Computed values

| Crystal | Space group | Case | Theory | Result | experimental value |
|---|---|---|---|---|---|
| NaTaS2 | P63/mmc, no. 194 | temperature: 300 | Boltzmann equation in PET-MAD, on a structure that the potential relaxed and DFT didn't | mean phonon thermal conductivity κph at 300 K from the Peierls-Boltzmann equation with a learned interatomic potential 14.39 W/m·K; MLIP-BTE lattice thermal conductivity κL in the best-conducting direction at 300 K 18.65 W/m·K; lowest directional lattice thermal conductivity at 300 K from the Boltzmann transport equation with a machine-learning interatomic potential 5.88 W/m·K; lattice thermal conductivity anisotropy ratio κ_max/κ_min at 300 K (BTE, machine-learned potential) 3.17; MLIP-BTE average κ_lat at 300 K with no isotope scattering 14.45 W/m·K; average phonon broadening relative to mode frequency at 300 K from the BTE with a machine-learning force field 1.0 % | - |
| Ti2B2C | R-3m | compare: mixture | BEEF-vdW | BEEF-vdW formation energy -0.956 eV/atom; σ(ΔEf) over the BEEF-vdW ensemble 0.108 eV/atom; ensemble spread of the energy of decomposition into competing phases 14 meV per atom; ensemble probability of stability against decomposition into its competing phases 32 % | - |
| zinc-blende GaP | F-43m | - | DFT (PBEsol) | mass per unit volume 4.155 g/cc; mean nearest-neighbour (NN) spacing 2.356 Å; cell parameter a 5.440 Å; average distance from the P site to its 4 nearest neighbors 2.356 Å | density 4.13 g/cm³ (theoretical density), a = 5.45 Å (300 K) |
| rocksalt SrS | - | (001) biaxial strain, ε = +2.4% | PBE0@PBE | calculated energy band gap 4.2 eV | unstrained SrS (Fm-3m): band gap 4.1 eV |
| Pt4Zn5Ge3 | P-42m | - | r²SCAN with the coupling to phonons | linear specific heat coefficient at the r2SCAN level 22.33 mJ/(mol K²) | - |
| NaLi2Bi | Fm-3m, no. 225 | constrained to the NaLi2Sb lattice | WC | harmonic mean of the directional hole effective masses 0.140 m_e | - |
| ScNi | Pm-3m, no. 221 | at a pressure of 8 GPa | DFT (PBEsol) | elastic constant C44 61.96 GPa; Poisson's ratio (Voigt–Reuss–Hill average) 0.331; aggregate compressional wave velocity VP 6.153 km s⁻¹; shear sound speed (polycrystalline) 3.090 km s⁻¹; Debye temperature from elastic wave velocities 424.4 K | - |
| Sc2TiFe2Si3 | Cmcm, no. 63 | - | DFT (PBE) | mass per unit volume 4.59 g/cc; E_compound − E_competing phases 49 meV per atom; cohesive energy Ec 5.34 eV/atom; total density of states (TDOS) at EF 0.68 per eV per atom | - |